Calculated properties

[r2SCAN+rVV10] CdSnSbP [Cc], (110) surface, ending in half a plane of Sb over Cd, from the bulk band edges: surface ionization energy = 4.67 eV
[DFT (r2SCAN)] Sr2Ir3CuSb4 [P-4m2, tetragonal]: absorption of a small sphere in water (400 to 700 nm) = 27 μm²/μm³, absorption of a small sphere in water (700 to 1350 nm) = 7.3 μm²/μm³
[r2SCAN+SOC] orthorhombic antiperovskite Sr3SiO, electron transport (remark: The undoped crystal's own electrons and holes change the coefficient by 10 μV/K or more up to 10¹⁸ per cm³ at 600 K and up to 10¹⁹ at 900 K, and the second set's often at heavier doping and lower temperature too. Those values hang on the gap, and on giving electrons and holes the same relaxation time. r2SCAN usually makes a gap too narrow. HSE06 gives these bands a gap of 0.71 eV): Seebeck coefficient at 300 K (doping 1e+18 per cm³) = -354 μV/K, Seebeck coefficient at 300 K (doping 1e+19 per cm³) = -184 μV/K, Seebeck coefficient at 300 K (doping 1e+20 per cm³) = -72 μV/K
[DFT (r2SCAN)] KMnVF6 [P312], -2% biaxial strain in the (0001) plane: largest spin moment on one atom = 4.601 μB, energy relative to the unstrained cell = 3.923 meV/atom, mean in-plane stress, positive in tension = -1.758 GPa
[r2SCAN with hybrid band edges] amorphous B0.6Y0.4O0.91N0.39 on 4H-SiC (remark: a learned potential made the glass): hole barrier = 1.433 eV
[TASK] ilmenite-type ZnSnO3: calculated widest gap near the Fermi level = 3.127 eV, calculated gap between filled and empty levels = 3.127 eV [experiment: band gap 3.7 eV (powder, optical absorption)]
[DFT (r2SCAN)] Y3Ga4Si2 [C2/m, monoclinic] (remark: metallic, and in good metals electrons carry most of the heat): bulk over shear modulus = 1.38, longitudinal sound speed = 5.65 km/s, transverse sound speed = 3.43 km/s, mean sound speed = 3.79 km/s, Debye temperature = 416 K, minimum lattice thermal conductivity = 0.95 W/(m K)
[hybrid DFT (HSE06)] Ag3F4 [R-3m, rhombohedral]: calculated band gap = 0.00 eV
[hybrid DFT (HSE06)] Na3SF [Pm-3m, cubic]: calculated band gap = 3.59 eV
[DFT (LDA)] SrGeNb2O8 [C2/m]: calculated smallest direct gap = 4.107 eV
[r2SCAN+rVV10] Cs3Zr7BCl20 (01-12) [R-3c, rhombohedral], terminated by Cl over Cl, from the bulk band edges: surface electron affinity = 3.10 eV
[phonons at Γ and the response to a field (r2SCAN+U)] Li2WO4 [Fd-3m, cubic], temperature: 600, bands: hse06, carriers: electrons, doping: 19: static permittivity, as AMSET was given it = 10.1, polar phonon's effective energy = 69 meV